formula	symmetry	system	theory	remark	result	experiment
BiCuOSe (bismuth copper oxyselenide)	P4/nmm	selenium antisite on the oxygen site, in the growth regime where the defect forms most readily	r2SCAN with HSE06 band edges	-	formation energy with Fermi level in mid gap 2.46 eV	-
alpha-titanium	P6₃/mmc	-	vdW-DF-cx	-	bulk modulus 119 GPa	bulk modulus 105.1 GPa (300 K)
InSbSe	Pnma	-	a search for surface states (r2SCAN+rVV10)	may differ on a face or cut of like energy	calculated semilocal surface band gap 0.95 eV	-
Fr2K4Zn2O5	C2/m	-	r2SCAN shifted to the HSE06 gap	-	onset of direct absorption at 1 per μm 2.93 eV; calculated onset above band gap 0.07 eV; onset of direct absorption at 10 per μm 4.68 eV; direct absorption at 589 nm 0.00 per μm; efficiency of an ideal solar cell 0.5 μm thick by direct absorption 5.1 %	-
GdTiSiO5	P-1	-	r2SCAN+U	-	volume 11.8 Å³/atom	-
TiSrKBr₆	Cc	-	HSE	-	calculated least direct gap 2.64 eV	-
cubic SrTiO₃(110) with a half-Heusler HoNiSb(110) overlayer	-	-	r2SCAN+rVV10	-	work of separation 1.71 J/m²; shortest distance across 1.99 Å; interface dipole -0.0854 eV	-
ScCuCaTe₃	P2₁/m	CB electrons	HSE06 + SOC	-	highest power factor over relaxation time (300 K) 5.8 ×10¹⁰ W/(m K² s); highest power factor over relaxation time (600 K) 11 ×10¹⁰ W/(m K² s); highest power factor over relaxation time (900 K) 17 ×10¹⁰ W/(m K² s)	-
SiO₂ (silica)	P1	-	HSE	-	calculated least direct gap 7.54 eV; calculated band gap with spin-orbit coupling 7.54 eV	SiO2 (P42/mnm): optical gap 8.75 eV (single crystal, 290 K, optical absorption threshold); SiO2 (amorphous): band gap 8.9 eV (approximate)
W₂Mo₃NbCN₅	Pm	-	HSE	-	volume 10.1 Å³/atom	-
CuHo₃SiSe₇	P6₃	-	r²SCAN	4f levels left out	energy above hull 8 meV/atom; density 6.92 g/cm³	-
Pb₄SSeTe₂	P3m1	-	LDA	-	volume 36.1 Å³/atom	-
monoclinic Nb₂O₅(100)/orthorhombic GdAlO₃(001)	-	-	r2SCAN+rVV10 with HSE06 band edges	4f levels left out	valence offset (film less substrate) -0.323 eV; conduction offset (film less substrate) -3.05 eV	-
ZnCo₂O₄ (zinc cobaltite)	Fd3̄m	-	r²SCAN	-	net magnetic moment 0.00 μB/atom	-
Pd₆Ca₂P₃	P6̄2m	-	r²SCAN	-	absorption of a small sphere in water (400 to 700 nm) 16 μm²/μm³; absorption of a small sphere in water (700 to 1350 nm) 5.1 μm²/μm³	-
AgNb₈	I4/mmm	biaxial ε∥ = -0.5%, (001) plane	MVS	-	density of states within about 0.2 eV of the Fermi level 0.929 states/eV per atom	-
Ba₂Nb₆O₂₁Te₂	C2/m	-	r²SCAN	-	electron density of states mass 2.9 m_e; effective density of conduction states at 300 K 1.2e+20 per cm³; distance to the next conduction band 0.00 eV; hole mass 4.1 m_e; hole density of states mass 4.9 m_e; effective density of valence states at 300 K 2.7e+20 per cm³	-
WHgCl₆	C2/m	-	r2SCAN+U+rVV10	-	field gradient Vzz (W) 43.3 ×10²¹ V/m²	-
PtRh₂Hf	P4/mmm	-	r²SCAN	-	density of states within about 0.2 eV of the Fermi level 0.603 states/eV per atom; mean Fermi velocity 5.027 10⁵ m/s	-
non-crystalline Hf-Al-O-N (cation ratio Hf:Al = 88:12, N/(N+O) = 0.41)	-	-	r2SCAN+rVV10	a learned potential made the glass; this method failed its lab check; its conductivities tend to be low	Allen-Feldman thermal conductivity (600 K) 0.957 W/(m K)	-
Ru₂SrO₆	P3̄1m	-	HSE	-	calculated band gap 2.35 eV	band gap 0.4 eV (single crystal, 10 K, Ru L3 RIXS)
SiAs (silicon arsenide)	R3m	-	r2SCAN+rVV10	-	net magnetic moment 0.00 μB/atom	-
RbSb2O4(PO4)	C2/c	-	r²SCAN	-	electron density of states mass 0.50 m_e; effective density of conduction states at 300 K 8.9e+18 per cm³; distance to the next conduction band 0.51 eV; hole mass 8.6 m_e; hole density of states mass 12 m_e; effective density of valence states at 300 K 9.9e+20 per cm³	-
ZrScGe	P4/nmm	-	r²SCAN	-	resistivity times mean free path along worst axis 41.7 ×10⁻¹⁶ Ω m²	-